Computed values

Compound & Symmetry & System & observed & Functional & Remark & Calculated bandgap energy [eV] \\
\hline
IrI₂Cl & C2/m & - & - & r²SCAN+rVV10 & - & 1.38 \\
Cs3Cr2SnCl9 & C2 & - & - & hybrid DFT (HSE06) & - & 2.12 \\
Ti2TaMn & P4/mmm & - & - & rev-vdW-DF2 & - & 0.00 \\
SiBiS & C2/m & - & - & r²SCAN+rVV10 & - & 0.00 \\
Mn4In4Se5S5 & Cm & - & - & r²SCAN+rVV10 & - & 0.56 \\
NbSe₂ & P6₃mc & - & NbSe2 (P63/mmc): band gap 0 eV (a metal, no gap) & HSEsol & - & 0.00 \\
FrNbV₂O₈ & P-3m1 & - & - & r²SCAN+U & - & 2.76 \\
Hf2VTe6 & C2/m & - & - & hybrid DFT (HSE06) & - & 0.00 \\
HfMo₂CrN₄ & P-6m2 & ordering with P-6m2 symmetry, 14% of pairs unlike & - & PBEsol+DMFT & - & 0.00 \\
Pb₂Cu₂Cr₂TeS₅ & Pm & - & - & DFT (r2SCAN) & doubtful: the gap is so narrow that the bands may be crossed or inverted & 0.11 \\
TaRh₂Al & P4/mmm & - & - & r²SCAN+rVV10+SOC & - & 0.00 \\
La₂CdCu & P4/mmm & - & - & GAM & - & 0.00 \\
Tb2SnS5 & Pbam & - & - & hybrid DFT (HSE06) & 4f levels left out & 0.92 \\
YPtAsO & P4/nmm & - & - & hybrid DFT (HSE06) & - & 0.00 \\
Sr₂CeCu₂Se₅ & C2/m & - & - & DFT (r2SCAN) & - & 0.29 \\
C₈H₂₀Cl₄CuN₂O₄ & P2₁/c & - & - & hybrid DFT (HSE06) & - & 2.85 \\
CuAu-type In₀.₅Ga₀.₅As & - & ε_[001] = +1%, uniaxial & In0.5Ga0.5As (alloy, F-43m): band gap 0.72 eV (polycrystal, 300 K, direct, n = 5e16 to 2.5e18 cm-3, photoconductivity) & DFT (r2SCAN) & - & 0.24 \\
Pa₂Sc₆C₇ & Fm-3m & - & - & DFT (r2SCAN) & - & 0.00 \\
MgIn₁₀Se₁₀S₆ & Cm & - & - & DD-r²SCANH with spin-orbit coupling & - & 1.06 \\
KAuH₃ & P4/mbm & - & - & DD-r²SCANH with spin-orbit coupling & - & 1.79 \\
Ag₃BiO₄ & P-43n & - & - & hybrid DFT (HSE06) & - & 0.00 \\
Zr2Fe2Co2GaAl & P-4m2 & - & - & DFT (r2SCAN) & - & 0.00 \\
PdTe2 & P-3m1 & - & band gap 0 eV (C6, a metal, no gap) & r²SCANh & - & 0.00 \\
Mo₃VSe₄Te₄ & Pm & under uniaxial strain of -4.5% in the [010] direction, other dimensions fixed & - & rev-vdW-DF2 & - & 0.00 \\
Ba₂ZnGe & R3m & - & - & HSE12 & - & 0.00 \\
Ge5TeSe4 & C2/m & - & - & GW (G₀W₀@HSE06) & - & 0.43 \\
Fr2TlScCl6 & Fm-3m & - & - & hybrid DFT (HSE06) & - & 4.56 \\
La2RuZnC & P4/mmm & - & - & DFT (r2SCAN) & - & 0.00 \\
Ga8NP7 & P-4m2 & on the lattice of Al8NP7 & - & HSE12 & - & 1.71 \\
CaMg₂As₂ & P-3m1 & - & - & DD-r²SCANH with spin-orbit coupling & - & 2.18 \\
Ca₂Fe₂₂O₃₃ & P1 & - & - & hybrid DFT (HSE06) & - & 0.98 \\
Ti₃PSe₃ & I4₁32 & - & - & hybrid DFT (HSE06) & - & 0.22 \\